DFT results

α-Zr [P63/mmc]; r2SCAN; zz component of the Zr electric-field-gradient tensor in its principal axis system: 4.63 ×10²¹ V/m²; (Vxx − Vyy)/Vzz at the Zr site: 0.00; modulus of the zirconium nuclear quadrupole coupling e²Qq/h: 19.7 MHz; Zr NQR frequency ν_NQR (highest line): 5.91 MHz; vs experiment: quadrupole coupling = 18.7 MHz (for Zr, for ⁹¹Zr, at 4.2 K, by nuclear magnetic resonance, on a polycrystal)
Ac3ScP2N6 [P-3m1]; r2SCAN; zz component of the N electric-field-gradient tensor in its principal axis system: 2.41 ×10²¹ V/m²; (Vxx − Vyy)/Vzz at the N site: 0.42; modulus of the nitrogen nuclear quadrupole coupling e²Qq/h: 1.19 MHz; N NQR frequency ν_NQR (highest line): 1.02 MHz
Cs2Pt3S4 [Fmmm, No. 69]; r²SCAN+rVV10; zz component of the Cs electric-field-gradient tensor in its principal axis system: -5.65 ×10²¹ V/m²; (Vxx − Vyy)/Vzz at the Cs site: 0.16; modulus of the cesium nuclear quadrupole coupling e²Qq/h: 0.469 MHz; Cs NQR frequency ν_NQR (highest line): 0.100 MHz; zz component of the S electric-field-gradient tensor in its principal axis system: -4.00 ×10²¹ V/m²; (Vxx − Vyy)/Vzz at the S site: 0.11
Tl2PuSnTe4 [P2/m, No. 10]; r²SCAN+rVV10; zz component of the Sn electric-field-gradient tensor in its principal axis system: 4.40 ×10²¹ V/m²; (Vxx − Vyy)/Vzz at the Sn site: 0.21
Ca6Sb2ON [Fm-3m, No. 225]; r2SCAN; zz component of the N electric-field-gradient tensor in its principal axis system: 0.00 ×10²¹ V/m²
Cs2KCeBr6 [Fm-3m, No. 225]; r²SCAN+U; zz component of the Cs electric-field-gradient tensor in its principal axis system: 0.00 ×10²¹ V/m²; zz component of the K electric-field-gradient tensor in its principal axis system: 0.00 ×10²¹ V/m²; zz component of the Ce electric-field-gradient tensor in its principal axis system: 0.00 ×10²¹ V/m²; zz component of the Br electric-field-gradient tensor in its principal axis system: 3.61 ×10²¹ V/m²; (Vxx − Vyy)/Vzz at the Br site: 0.00; modulus of the bromine nuclear quadrupole coupling e²Qq/h: 26.9 MHz
Cr2CAs [R-3m, No. 166]; r2SCAN; zz component of the As electric-field-gradient tensor in its principal axis system: -12.3 ×10²¹ V/m²; (Vxx − Vyy)/Vzz at the As site: 0.00; modulus of the arsenic nuclear quadrupole coupling e²Qq/h: 92.5 MHz; As NQR frequency ν_NQR (highest line): 46.3 MHz
Sr3Pd2Ga4 [C2/m, No. 12]; r2SCAN; zz component of the Pd electric-field-gradient tensor in its principal axis system: 7.94 ×10²¹ V/m²; (Vxx − Vyy)/Vzz at the Pd site: 0.48; modulus of the palladium nuclear quadrupole coupling e²Qq/h: 127 MHz; Pd NQR frequency ν_NQR (highest line): 36.5 MHz
C6H18Si2Te [C2/c, No. 15]; r²SCAN+rVV10; zz component of the Si electric-field-gradient tensor in its principal axis system: 6.03 ×10²¹ V/m²; (Vxx − Vyy)/Vzz at the Si site: 0.02; zz component of the Te electric-field-gradient tensor in its principal axis system: -46.0 ×10²¹ V/m²; (Vxx − Vyy)/Vzz at the Te site: 0.51
SrCdCo2F8 [Cmmm, No. 65]; r²SCAN+U; zz component of the Co electric-field-gradient tensor in its principal axis system: -8.78 ×10²¹ V/m²; (Vxx − Vyy)/Vzz at the Co site: 0.56; modulus of the cobalt nuclear quadrupole coupling e²Qq/h: 89.2 MHz; Co NQR frequency ν_NQR (highest line): 18.5 MHz
Ti3PtAl2C [Fd-3m, No. 227]; r2SCAN; zz component of the Ti electric-field-gradient tensor in its principal axis system: -5.09 ×10²¹ V/m²; (Vxx − Vyy)/Vzz at the Ti site: 0.38; modulus of the titanium nuclear quadrupole coupling e²Qq/h: 30.4 MHz; Ti NQR frequency ν_NQR (highest line): 6.41 MHz; zz component of the Al electric-field-gradient tensor in its principal axis system: 0.22 ×10²¹ V/m²; (Vxx − Vyy)/Vzz at the Al site: 0.00
Y2H2S [P-3m1, No. 164]; r2SCAN; zz component of the Y electric-field-gradient tensor in its principal axis system: -0.45 ×10²¹ V/m²; (Vxx − Vyy)/Vzz at the Y site: 0.00; zz component of the H electric-field-gradient tensor in its principal axis system: 0.06 ×10²¹ V/m²; (Vxx − Vyy)/Vzz at the H site: 0.00; modulus of the hydrogen nuclear quadrupole coupling e²Qq/h: 0.0044 MHz; H NQR frequency ν_NQR (highest line): 0.0033 MHz
Ni2RuPdAl4 [R-3m, No. 166]; r2SCAN; zz component of the Ni electric-field-gradient tensor in its principal axis system: 0.23 ×10²¹ V/m²; (Vxx − Vyy)/Vzz at the Ni site: 0.00; modulus of the nickel nuclear quadrupole coupling e²Qq/h: 0.904 MHz; Ni NQR frequency ν_NQR (highest line): 0.452 MHz; zz component of the Ru electric-field-gradient tensor in its principal axis system: -3.11 ×10²¹ V/m²; (Vxx − Vyy)/Vzz at the Ru site: 0.00
InPS4 [P-42c, No. 112]; r²SCAN+rVV10; zz component of the S electric-field-gradient tensor in its principal axis system: 18.0 ×10²¹ V/m²; (Vxx − Vyy)/Vzz at the S site: 0.75; modulus of the sulfur nuclear quadrupole coupling e²Qq/h: 30.2 MHz; S NQR frequency ν_NQR (highest line): 16.5 MHz
SrBiO3 [R-3, No. 148]; r2SCAN; zz component of the Sr electric-field-gradient tensor in its principal axis system: 7.84 ×10²¹ V/m²; (Vxx − Vyy)/Vzz at the Sr site: 0.00; modulus of the strontium nuclear quadrupole coupling e²Qq/h: 57.8 MHz; Sr NQR frequency ν_NQR (highest line): 9.64 MHz; zz component of the O electric-field-gradient tensor in its principal axis system: 10.2 ×10²¹ V/m²; (Vxx − Vyy)/Vzz at the O site: 0.10
TmSnGe [Cmcm, No. 63]; r2SCAN; zz component of the Sn electric-field-gradient tensor in its principal axis system: -16.2 ×10²¹ V/m²; (Vxx − Vyy)/Vzz at the Sn site: 0.13; zz component of the Ge electric-field-gradient tensor in its principal axis system: -10.9 ×10²¹ V/m²; (Vxx − Vyy)/Vzz at the Ge site: 0.74; modulus of the germanium nuclear quadrupole coupling e²Qq/h: 51.8 MHz; Ge NQR frequency ν_NQR (highest line): 8.24 MHz
CaAg2Zn3 [P6/mmm, No. 191]; r2SCAN; zz component of the Ca electric-field-gradient tensor in its principal axis system: 2.15 ×10²¹ V/m²; (Vxx − Vyy)/Vzz at the Ca site: 0.00; modulus of the calcium nuclear quadrupole coupling e²Qq/h: 2.12 MHz; Ca NQR frequency ν_NQR (highest line): 0.455 MHz; zz component of the Ag electric-field-gradient tensor in its principal axis system: -5.60 ×10²¹ V/m²; (Vxx − Vyy)/Vzz at the Ag site: 0.00
Li3PaSn2Se6 [C2/m, No. 12]; r2SCAN; zz component of the Pa electric-field-gradient tensor in its principal axis system: 6.69 ×10²¹ V/m²; (Vxx − Vyy)/Vzz at the Pa site: 0.50; zz component of the Sn electric-field-gradient tensor in its principal axis system: 0.53 ×10²¹ V/m²; (Vxx − Vyy)/Vzz at the Sn site: 0.03
Rb5Cl2F3 [C2/m, No. 12]; r²SCAN+rVV10; zz component of the Cl electric-field-gradient tensor in its principal axis system: 0.35 ×10²¹ V/m²; (Vxx − Vyy)/Vzz at the Cl site: 0.51; modulus of the chlorine nuclear quadrupole coupling e²Qq/h: 0.690 MHz; Cl NQR frequency ν_NQR (highest line): 0.359 MHz
K2UW2O10 [Pnma]; r2SCAN; zz component of the U electric-field-gradient tensor in its principal axis system: 85.2 ×10²¹ V/m²; (Vxx − Vyy)/Vzz at the U site: 0.53; zz component of the W electric-field-gradient tensor in its principal axis system: -25.3 ×10²¹ V/m²; (Vxx − Vyy)/Vzz at the W site: 0.11
NiRu2B2 [P4/mbm]; r2SCAN; zz component of the Ni electric-field-gradient tensor in its principal axis system: -3.83 ×10²¹ V/m²; (Vxx − Vyy)/Vzz at the Ni site: 0.00; modulus of the nickel nuclear quadrupole coupling e²Qq/h: 15.0 MHz; Ni NQR frequency ν_NQR (highest line): 7.49 MHz; zz component of the Ru electric-field-gradient tensor in its principal axis system: 2.49 ×10²¹ V/m²; (Vxx − Vyy)/Vzz at the Ru site: 1
CoRh2IrO8 [P2/m]; r²SCAN+U; zz component of the Rh electric-field-gradient tensor in its principal axis system: -8.09 ×10²¹ V/m²; (Vxx − Vyy)/Vzz at the Rh site: 0.07
RuRh2 [I4/mmm, No. 139]; r2SCAN; zz component of the Ru electric-field-gradient tensor in its principal axis system: -1.04 ×10²¹ V/m²; (Vxx − Vyy)/Vzz at the Ru site: 0.00; modulus of the ruthenium nuclear quadrupole coupling e²Qq/h: 11.5 MHz; Ru NQR frequency ν_NQR (highest line): 3.46 MHz; zz component of the Rh electric-field-gradient tensor in its principal axis system: 0.77 ×10²¹ V/m²; (Vxx − Vyy)/Vzz at the Rh site: 0.00
RbMgNiCl6 [C2, No. 5]; r²SCAN+U+rVV10; zz component of the Rb electric-field-gradient tensor in its principal axis system: -4.00 ×10²¹ V/m²; (Vxx − Vyy)/Vzz at the Rb site: 0.16; modulus of the rubidium nuclear quadrupole coupling e²Qq/h: 12.9 MHz; Rb NQR frequency ν_NQR (highest line): 6.48 MHz; zz component of the Mg electric-field-gradient tensor in its principal axis system: 0.66 ×10²¹ V/m²; (Vxx − Vyy)/Vzz at the Mg site: 0.83
CaY3Ir8 [R3m, No. 160]; r2SCAN; zz component of the Ca electric-field-gradient tensor in its principal axis system: -0.02 ×10²¹ V/m²
Fe5Ni6Zn [Immm, No. 71]; r2SCAN; zz component of the Zn electric-field-gradient tensor in its principal axis system: -0.57 ×10²¹ V/m²; (Vxx − Vyy)/Vzz at the Zn site: 0.14; modulus of the zinc nuclear quadrupole coupling e²Qq/h: 1.69 MHz; Zn NQR frequency ν_NQR (highest line): 0.504 MHz
Y2RhSi2 [C2/m, No. 12]; r2SCAN; zz component of the Rh electric-field-gradient tensor in its principal axis system: 4.68 ×10²¹ V/m²; (Vxx − Vyy)/Vzz at the Rh site: 0.72
Hf2Mo3Cr [R-3m, No. 166]; r2SCAN; zz component of the Hf electric-field-gradient tensor in its principal axis system: -3.52 ×10²¹ V/m²; (Vxx − Vyy)/Vzz at the Hf site: 0.00; modulus of the hafnium nuclear quadrupole coupling e²Qq/h: 287 MHz; Hf NQR frequency ν_NQR (highest line): 61.5 MHz; zz component of the Mo electric-field-gradient tensor in its principal axis system: -3.78 ×10²¹ V/m²; (Vxx − Vyy)/Vzz at the Mo site: 0.88
RbSnCl2F [P21/m, No. 11]; r²SCAN+rVV10; zz component of the F electric-field-gradient tensor in its principal axis system: 8.88 ×10²¹ V/m²; (Vxx − Vyy)/Vzz at the F site: 0.07
Ta6W2Mo [C2/m, No. 12]; r2SCAN; zz component of the W electric-field-gradient tensor in its principal axis system: 2.26 ×10²¹ V/m²; (Vxx − Vyy)/Vzz at the W site: 0.10; zz component of the Mo electric-field-gradient tensor in its principal axis system: -3.39 ×10²¹ V/m²; (Vxx − Vyy)/Vzz at the Mo site: 0.01; modulus of the molybdenum nuclear quadrupole coupling e²Qq/h: 1.80 MHz; Mo NQR frequency ν_NQR (highest line): 0.540 MHz
Pt12Cu3Al [P4/mmm, No. 123]; r2SCAN; zz component of the Al electric-field-gradient tensor in its principal axis system: -0.27 ×10²¹ V/m²; (Vxx − Vyy)/Vzz at the Al site: 0.00; modulus of the aluminum nuclear quadrupole coupling e²Qq/h: 0.953 MHz; Al NQR frequency ν_NQR (highest line): 0.286 MHz
Ac2MgRhO6 [P21/c]; r2SCAN; zz component of the Mg electric-field-gradient tensor in its principal axis system: 0.48 ×10²¹ V/m²; (Vxx − Vyy)/Vzz at the Mg site: 0.57; modulus of the magnesium nuclear quadrupole coupling e²Qq/h: 2.29 MHz; Mg NQR frequency ν_NQR (highest line): 0.652 MHz; zz component of the Rh electric-field-gradient tensor in its principal axis system: -15.5 ×10²¹ V/m²; (Vxx − Vyy)/Vzz at the Rh site: 0.09